r²SCAN with HSE06 band edges run on Ga2Si2O7 (P21/c, #14), H interstitial defect, at the allowed chemical potentials that minimize its formation energy finished: formation energy at the VBM for charge state +1 = -2.38 eV, formation energy at the VBM for charge state -1 = 7.06 eV
HISS run on A15 Mo3Sn finished: calculated E_g = 0.00 eV
DFT (PBEsol) run on Sn5S2Te3 (Cm), +2% biaxial strain in the (001) plane finished: min. optical phonon freq. at Γ (imag. as negative) = 13.65 cm-1
r2SCAN meta-GGA run on Ti3Nb3Sn2 (R32) finished: N(E_F) = 1.26 per eV per atom
HSE06 hybrid DFT run on CaNiMnGe2 (I-4m2, #119) finished: min. optical phonon freq. at Γ (imag. as negative) = 88.62 cm-1
r²SCAN+rVV10 run on niobium disulfide (R-3m, #166) (remark: has imaginary modes; without LO-TO splitting) finished: highest Γ-point phonon frequency = 400 cm-1 [experimental value: NbS2 (3-layer polytype, R3m): highest zone-centre phonon = 450 cm⁻¹ (Raman spectroscopy)]
r²SCAN+U run on Ag2MgFeF7 weberite finished: calculated minimum direct energy gap = 2.08 eV
DFT-LDA run on (110)-oriented Cs3BAs2 surface (C2/c, #15), d_slab = 6.7 Å (remark: doubtful: it includes the strain energy of another functional's geometry) finished: specific surface energy = 0.25 J/m²
r²SCAN+rVV10 run on Mg2Pd2GeTe (P-4m2) finished: cell volume per atom = 19.6 Å³ per atom
r²SCAN + spin-orbit coupling run on AgInSe2 (Pna21) (remark: The undoped crystal's own electrons and holes change the coefficient by 10 μV/K or more up to 10¹⁸ per cm³ at 600 K and up to 10¹⁹ at 900 K, and the second set's often at heavier doping and lower temperature too. Those values, of which some even have their sign reversed, hang on the gap, and on giving electrons and holes the same relaxation time. r2SCAN usually makes a gap too narrow. HSE06 gives these bands a gap of 0.99 eV) finished: undoped a-axis Seebeck coefficient at 300 K = -526 μV/K, undoped a-axis Seebeck coefficient at 600 K = -309 μV/K, undoped a-axis Seebeck coefficient at 900 K = -221 μV/K, thermopower S (undoped, b direction, 300 K) = -728 μV/K, thermopower S (undoped, b direction, 600 K) = -366 μV/K, thermopower S (undoped, b direction, 900 K) = -251 μV/K
r2SCAN meta-GGA run on TlPd2F5 (Imma, #74) finished: Néel point = 43 K, molecular-field ordering temperature = 96 K, paramagnetic Curie temperature θ_p = -59 K
r2SCAN meta-GGA run on (10-13)-oriented Na2Ag4In3 surface (P-3m1, #164) finished: work function Φ = 3.52 eV
r²SCAN shifted to the HSE06 gap run on Rb2ThUN4 (P2/m) finished: long-wavelength index of refraction = 2.42, clamped-ion dielectric permittivity ε(∞) = 5.84, 589 nm refractive index = 2.60, birefringence Δn at long wavelengths = 0.415, double refraction for 589 nm light = 0.523, direct absorption onset at α = 1 μm⁻¹ = 2.70 eV
r2SCAN meta-GGA run on ZrNbC2 (R-3m) finished: electric field gradient V_zz at Zr = 1.14 ×10²¹ V/m², EFG asymmetry parameter η at the Zr site = 0.00, Zr quadrupolar coupling magnitude = 4.85 MHz, highest-frequency Zr NQR line = 1.45 MHz, electric field gradient V_zz at Nb = -2.36 ×10²¹ V/m², EFG asymmetry parameter η at the Nb site = 0.00
HSE06 with r²SCAN's spin-orbit shift run on 1L-CaI2/1L-InSe finished: calculated E_g(InSe) = 2.39 eV, calculated E_g(CaI2) = 4.65 eV
HSE06 + spin-orbit coupling run on AgZn2InTe4 (I-42m), electrons finished: thermopower at 300 K for a doping level of 1e+18 cm⁻³ = -212 μV/K, thermopower at 300 K for a doping level of 1e+19 cm⁻³ = -72 μV/K, thermopower at 300 K for a doping level of 1e+20 cm⁻³ = -26 μV/K
HSE06 hybrid DFT run on Cs2LiAlP2 (Ibam, #72) finished: calculated E_g = 2.24 eV
r2SCAN meta-GGA run on CaScAgIn (F-43m, #216) finished: L* = 72, CIE 1976 a* coordinate = 3, b* coordinate in CIELAB colour space = 3, C*_ab = 4
PET-MAD, in a cluster expansion on structures that the potential relaxed and DFT didn't run on SrMgIn3 (I-4m2, #119), pair: In Mg (remark: not scaled to DFT) finished: E_ord (MLIP-CE, scaled to DFT) = 62 meV per atom
mBEEF run on Ti6RhTe2 (P-62m, #189) finished: E_f = -0.58 eV per atom
r2SCAN meta-GGA run on Li5AlSi2O8 (C2, #5) finished: ⟨V_Bader⟩(Li) = 3.1 Å3, ⟨V_Bader⟩(Al) = 3.5 Å3, ⟨V_Bader⟩(Si) = 2.8 Å3, ⟨V_Bader⟩(O) = 17.2 Å3
r2SCAN meta-GGA run on ordered Ge0.625Si0.375 (Pm, #6) finished: min. optical phonon freq. at Γ (imag. as negative) = 67.19 cm-1
r²SCAN+U run on MgNiSi2O6 (C2/c, #15), temp. 300 K finished: wavenumber below which vibrational modes carry 50% of the heat current = 94 cm-1, wavenumber below which vibrational modes carry 90% of the heat current = 258 cm-1
r2SCAN meta-GGA run on Sr2Ru3O8 (C2/m, #12) finished: stiffness matrix element C11 = 161 GPa, stiffness matrix element C12 = 75.5 GPa, stiffness matrix element C13 = 91.4 GPa, stiffness matrix element C22 = 227 GPa, stiffness matrix element C23 = 127 GPa, stiffness matrix element C33 = 200 GPa
r2SCAN meta-GGA run on amorphous zirconium-tantalum-boron (60 at.% Zr, 14 at.% Ta and 26 at.% B) (remark: a learned potential made the glass; this method failed its lab check) finished: κ_total(100 K) = 1.76 W/m-K, κ_total(150 K) = 2.49 W/m-K, κ_total(200 K) = 3.19 W/m-K, κ_total(250 K) = 3.88 W/m-K, κ_total(400 K) = 5.94 W/m-K, κ_total(500 K) = 7.34 W/m-K
r2SCAN meta-GGA run on Ba6Mg5Ag (Cmmm, #65) finished: ω_p = 3.30 eV, Fermi-surface rms average of v_F = 4.58 ×10⁵ m/s, ρ_0λ product = 21.8 ×10⁻¹⁶ Ω m², plasma frequency along the direction where it is lowest = 3.09 eV, plasma frequency along the direction where it is highest = 3.49 eV, resistivity × MFP along the best axis = 19.4 ×10⁻¹⁶ Ω m²
r2SCAN meta-GGA run on Sr7Nb6O21 (R-3), O 1s core level, reference: IrO2, in space group 136 finished: XPS binding energy referenced to E_F = 530.55 eV, core-level shift (CLS) = 0.55 eV, core-level binding energy shift due to initial-state effects = -0.27 eV, core-level shift due to final-state effects = 0.82 eV
HSE06 + spin-orbit coupling run on ordered In0.5Al0.5Se (I4/mcm, #140), p-type carriers finished: thermopower at 300 K for a doping level of 1e+18 cm⁻³ = 2 μV/K, thermopower at 300 K for a doping level of 1e+19 cm⁻³ = 3 μV/K, thermopower at 300 K for a doping level of 1e+20 cm⁻³ = 9 μV/K, thermopower at 300 K for a doping level of 1e+21 cm⁻³ = 35 μV/K
HSE06 hybrid DFT run on YZrZn2, (110) surface slab, thickness ≈ 7 Å, indices referred to the ordered cell, La substituted for the outermost Y finished: work function Φ = 3.14 eV
r²SCAN+D3 run on InF3 (R-3c) finished: E_f = -2.81 eV per atom [experimental value: formation enthalpy = -1189.9 kJ/mol, or -3.0831 eV/atom (298 K)]
DFT (PBEsol) run on LaYO4 (Cm, #8) finished: cell volume per atom = 13.8 Å³ per atom
r2SCAN meta-GGA run on Sr4CaAg2 (P21/m, #11) finished: E_f = -0.11 eV per atom